Computed values

formula; space group; system; theory; remark; result; experiment
ZrSiC2; P3m1; -; PBEsol; without LO-TO splitting; highest optical phonon frequency at Γ 761 1/cm; -
Mg2AsN3; Cmc21; -; HSE06; -; ΔEf -0.5 eV atom⁻¹; -
HfZrOCl2; P3m1; -; r2SCAN+rVV10; -; ΔEf -2.0 eV atom⁻¹; -
hexagonal Li2O2; P63/mmc; temperature: 300; r²SCAN; -; "r2SCAN-BTE phonon thermal conductivity at 300 K, maximised over all directions 7.29 W/m·K; average lattice thermal conductivity κL at 300 K without isotope scattering (Boltzmann transport equation, r2SCAN) 6.82 W/m·K; relative weight of four-phonon processes in the scattering of heat-conducting phonons at 300 K (r2SCAN Boltzmann transport) 18 %; thermal-conductivity-weighted median phonon mean free path at 300 K from r2SCAN BTE calculations 6.5 nm"; -
Y4Fe3C3; P-43n; -; r²SCAN; -; "largest atom-resolved magnetic moment 1.85 μ_B; net magnetization 0.00 T; magnitude of the spin polarization at the Fermi level 0.0 %"; -
VSbO4; Cmmm; -; r²SCAN; -; "ρ_calc 5.95 g/cc; cohesive energy Ec 5.15 eV atom⁻¹"; VSbO4 (P42/mnm): density = 5980 kg/m³, or 5.98 g/cm³
Ca2MnTaO6; P21/m; -; r2SCAN+U; -; total magnetic moment per atom 0.0 Bohr magnetons per atom; -
Ca5Cu2O4Cl6; I4/mmm; -; r2SCAN+rVV10; -; "ρ_calc 3.15 g/cc; energy relative to competing phases 50 meV per atom; cohesive energy Ec 4.70 eV atom⁻¹"; -
Na2GeN2; I-42d; -; HSE06; -; total magnetic moment per atom 0.0 Bohr magnetons per atom; -
Ba2TiO4; Fmm2; -; r2SCAN, of the electrons alone, at long wavelengths; -; "n 2.152; Δn 0.036"; Ba2TiO4 (P21/c): refractive index = 1.891 (at 589 nm, least principal value)
Ta3AlC; Pm-3m; -; r²SCAN; -; volume per atom 16 Å^3/atom; -
cubic SrF2; Fm-3m; -; PBEsol; -; "softest optical mode frequency at q = 0 (negative if unstable) 214.2 1/cm; average lattice thermal conductivity at 300 K 8.233 W/m·K; isotropic average of the lattice thermal conductivity tensor at 300 K in the absence of isotopic disorder 8.244 W/m·K"; thermal conductivity = 9.035 W/(m K) (300 K)
pyrochlore Pb2Ta2O7; Fd-3m; -; HSE06, of the electrons alone, at long wavelengths; -; "Δn 0.000; n 2.378"; -
ThV2O6; C2/m; -; r²SCAN; -; "ρ_calc 6.27 g/cc; energy relative to competing phases 48 meV per atom; cohesive energy Ec 6.70 eV atom⁻¹"; -
CaAuBi; P63mc; -; r²SCAN; -; total magnetic moment per atom 0.0 Bohr magnetons per atom; -
Ni3Si3Se2S; Pmn21; -; PBE; -; "ρ_calc 5.34 g/cc; energy relative to competing phases 206 meV per atom; cohesive energy Ec 4.36 eV atom⁻¹; density of states at the Fermi level 0.18 per eV per atom"; -